Simulation summary

compound; symmetry; case; method; remark; result; observed
TiNb2Se6; C2/m; -; r2SCAN+rVV10; metallic, and in good metals electrons carry most of the heat; "B/G 1.46; longitudinal wave velocity 3.68 km/s; transverse sound velocity 2.20 km/s; average sound velocity 2.44 km/s; characteristic Debye temperature Θ 259 K; amorphous limit of the lattice thermal conductivity 0.57 W/(m·K)"; -
Cu5Au2Ga; I4/mmm; -; r2SCAN meta-GGA; elastically unstable; theoretical density 12.1 g cm⁻³; -
MgZn2Ga2; I4/mmm; -; r2SCAN meta-GGA; metallic, and in good metals electrons carry most of the heat; "B/G 1.96; longitudinal wave velocity 4.55 km/s; transverse sound velocity 2.51 km/s; average sound velocity 2.80 km/s; characteristic Debye temperature Θ 322 K; amorphous limit of the lattice thermal conductivity 0.80 W/(m·K)"; -
Ba2CoSi; R3m; -; r2SCAN meta-GGA; -; "energy barrier for interlayer sliding 0.73 meV Å⁻²; energy barrier for interlayer sliding at the more resistant gap if two exist 0.73 meV Å⁻²"; -
Ba4YPt3O12; C2/m; (20-1) surface, outermost layer Y, subsurface Ba; r2SCAN meta-GGA; -; work function Φ 1.7 eV; -
KAs; P212121; -; HSE06 hybrid DFT; -; atomic volume 32 Å^3/atom; volume 34.11 Å³/atom (diffraction)
Ag4AuZn3; Pmm2; -; r2SCAN meta-GGA; -; E_f -0.1 eV atom⁻¹; -
Y6AuS5; C2/m; (131) surface, outermost layer Y6AuS5, subsurface Y6AuS5; r2SCAN meta-GGA; -; tensile surface stress τ averaged over in-plane directions 1.6 N/m; -
Cu2(SeO3)2·H2O; P21/c; -; r2SCAN meta-GGA; -; "dE_g/dP 21.9 meV/GPa; calculated derivative of the band gap with respect to ln V -0.89 eV; calculated slope of the minimum direct gap vs. ln(V/V0) -0.90 eV; normalized volume derivative of the magnetic moment, (V/M)(dM/dV) 0.01; bulk modulus B 40.5 GPa"; -
Mg3Ru2PdSn3; P-62m; -; r2SCAN meta-GGA; -; "Re(ε) at 633 nm 0.88; Im(ε) at 633 nm 15"; -
Nb2CuSi2; P4/mbm; -; r2SCAN meta-GGA; -; E_f -0.4 eV atom⁻¹; -
BaAg2(O2)Br2; I4/mmm; -; r2SCAN+rVV10; -; atomic volume 21 Å^3/atom; -